Simulation summary

DFT (r2SCAN) predicts that Y3Pt4Sn4 (Immm) has a number of 5p electrons per tin atom in filled states of 2.9 and an occupied Sn 5p band center relative to the Fermi level of -3.41 eV. r²SCAN+rVV10 gives Cs3YTh2S6 (C2/m, monoclinic) an ε_2^inter(3 eV) of 0.38 and an ε_2^inter(5 eV) of 5.6. DFT (r2SCAN) predicts that VCrMnAl (F-43m, cubic) has an ε_2^inter(0.5 eV) of 43, an ε_2^inter(0.75 eV) of 25, an ε_2^inter(1 eV) of 31, an ε_2^inter(1.25 eV) of 36, an ε_2^inter(1.5 eV) of 30 and an ε_2^inter(2 eV) of 18. DFT (r2SCAN) predicts that Sr4Hf3ZrO12 (P-1, triclinic) has a valence-band separation E_v1 − E_v2 of 0.00 eV. hybrid DFT (HSE06) predicts that a sheet of CoSBr (C2/m, monoclinic) (thickness 1 layer) has a calculated energy gap of 2.3 eV. DFT (r2SCAN) gives Ce2Ir5B4 (Fmmm, orthorhombic) an electronic density of states at the Fermi level N(E_F) of 0.51 per eV per atom. Experimentally, Be (P63/mmc) has a volume of 8.11 Å³/atom (diffraction). RPBE predicts that Be (P63/mmc) has an atomic volume of 8 Å³ per atom. r²SCAN+D4 predicts that As2SSe2 (C2/m) has an atomic volume of 24 Å³ per atom. DFT (r2SCAN) gives CaC2O2N2 (R3c) an electron effective mass m* of 3.30 m_e. DFT (r2SCAN) predicts that Ta4SnC2Se (P-6m2) has an atomic volume of 15 Å³ per atom. r²SCAN with HSE06 band edges predicts that an oxygen vacancy in Ba2InNbO6 (barium indium niobate) (Fm-3m, cubic) (remark: further charges may be stable) has a (0/-) acceptor level above the valence band of 4.42 eV. DFT (r2SCAN) predicts that Ca2AlF8 (C2/m, monoclinic) has a saturation magnetisation μ_0M_s of 0.084 T. r²SCAN+rVV10 predicts that CsNbOCl4 (C2, monoclinic) has a formation energy relative to the convex hull of 15 meV per atom, a cohesive energy E_c of 4.37 eV per atom and a density of 3.52 g/cc. r²SCAN + SOC gives holes in Ba2Y3Si2O8F5 (Pba2, orthorhombic) (remark: The holes are so heavy that they may hop rather than move in bands, which the calculation assumes) a Seebeck coefficient S at T = 300 K and doping concentration 1e+18 cm⁻³ of 737 uV/K, a Seebeck coefficient S at T = 300 K and doping concentration 1e+19 cm⁻³ of 538 uV/K, a Seebeck coefficient S at T = 300 K and doping concentration 1e+20 cm⁻³ of 339 uV/K and a Seebeck coefficient S at T = 300 K and doping concentration 1e+21 cm⁻³ of 134 uV/K. r²SCAN+rVV10 gives the Al (111)/NbP (001) interface a minimum interfacial distance of 2.65 Å. hybrid DFT (HSE06) gives Rh3NiGa2 (Cmmm, orthorhombic) a net spin moment of 0.3 μB per atom. r²SCAN with HSE06 band edges gives a strontium vacancy in BaSr3O4 (Cmmm, orthorhombic) (4f site at (0.25, 0.25, 0.5)) (remark: further charges may be stable) an E_ZPL (electron capture, initial charge -1) of 3.10 eV, a relaxation energy for electron capture in charge state -1 of 0.75 eV, a mean energy of the phonons coupled to electron capture by a center of charge -1 of 39 meV, a lower bound on the HR factor for electron capture at charge -1 of 19.1, a classical barrier for nonradiative electron capture in the -1 charge state of 1.85 eV and a vertical emission energy for radiative electron capture by the -1 state of 2.35 eV. DFT (r2SCAN) gives SrSnO3 (strontium tin oxide) (R-3, rhombohedral) an average Bader volume of Sr of 16.9 Å^3, an average Bader volume of Sn of 10.5 Å^3 and an average Bader volume of O of 15.4 Å^3. DFT (r2SCAN) gives MnPt5Ga (P4/mmm, tetragonal) a shear modulus μ of 76 GPa and a tensile modulus of 201 GPa. HSE06 + SOC predicts that holes in Cs3As2Cl9 (P-3m1) has a Seebeck coefficient S at T = 600 K and doping concentration 1e+18 cm⁻³ of 600 uV/K, a Seebeck coefficient S at T = 600 K and doping concentration 1e+19 cm⁻³ of 402 uV/K, a Seebeck coefficient S at T = 600 K and doping concentration 1e+20 cm⁻³ of 210 uV/K and a Seebeck coefficient S at T = 600 K and doping concentration 1e+21 cm⁻³ of 56 uV/K. DFT (r2SCAN) gives PdGeTeO6 (P-31c) a shear modulus μ of 73.5 GPa, a tensile modulus of 190 GPa, a Poisson ratio (ν) of 0.29, a density of 6.50 g/cc, a bulk modulus of 140 GPa and an elastic anisotropy index Aᵁ of 0.60. WC gives bismuth at the magnesium position in Rb3MgH5 (I4/mcm, tetragonal) (1 out of 4) a calculated energy of the lowest unoccupied state relative to the highest occupied state of 0.553 eV. r²SCAN+rVV10 with HSE06 band edges predicts that the Nb2O5 (111)/ScNbO4 (010) interface has a valence band offset of Nb2O5 with respect to ScNbO4 of 0.06 eV and a conduction band offset of Nb2O5 with respect to ScNbO4 of -0.97 eV. r²SCAN shifted to the HSE06 gap predicts that Na2UO2(P2O7) (Pna21, orthorhombic) has a direct optical absorption onset E_onset at 1 μm⁻¹ of 4.42 eV, a calculated absorption onset relative to the band gap of 0.11 eV, a direct optical absorption onset E_onset at 10 μm⁻¹ of 4.51 eV, a direct-transition absorption coefficient α(589 nm) of 0.00 per μm and a limiting efficiency of a 0.5-micrometre-thick solar cell based on the direct absorption spectrum of 0.0 %. hybrid DFT (HSE06) gives lanthanum at the hafnium position neighboring scandium at the hafnium position in polar orthorhombic hafnium(IV) oxide (Pca21, orthorhombic) (remark: shallow levels aren't counted) a lowest stable net charge of -2 e. DFT (r2SCAN) predicts that Sc11Ru4 (Fm-3m, cubic) has a plasma frequency of 1.62 eV, an rms Fermi velocity ⟨v_F²⟩^(1/2) of 2.29 ×10⁵ m/s and a ρ·λ of 46.8 ×10⁻¹⁶ Ω m². DFT (r2SCAN) gives Sr5Ga5Bi (P-6m2, hexagonal) an ε_2^inter(0.5 eV) of 26, an ε_2^inter(0.75 eV) of 22, an ε_2^inter(1 eV) of 19, an ε_2^inter(1.25 eV) of 29, an ε_2^inter(1.5 eV) of 33 and an ε_2^inter(2 eV) of 22. r²SCAN+rVV10 with HSE06 band edges predicts that In(101) on SnO2(100) (rutile structure) has a Schottky barrier to the conduction band of -0.84 eV. r²SCAN+rVV10 gives the MoP (10-10)/Pb2ZrTiO6 (100) [perovskite (110)] interface a minimum interfacial distance of 1.60 Å and a dipole-induced potential shift at the interface of 1.67 eV. r²SCAN+rVV10 with HSE06 band edges predicts that tantalum at the titanium position in Ba2TiS4 (Pnma, orthorhombic) (remark: further charges may be stable) has an emission FWHM at 300 K for hole capture in charge state 0 of 0.37 eV. r²SCAN+U predicts that BaBiCr2O8 (C2/m, monoclinic) has an absolute local spin moment on Cr including SOC of 0.41 μB and a total spin magnetic moment with spin-orbit coupling of 0.98 μB per formula unit. DFT (r2SCAN) predicts that Ti3Rh4Al8 (Fm-3m, cubic) has a ΔH_f of -0.8 eV per atom.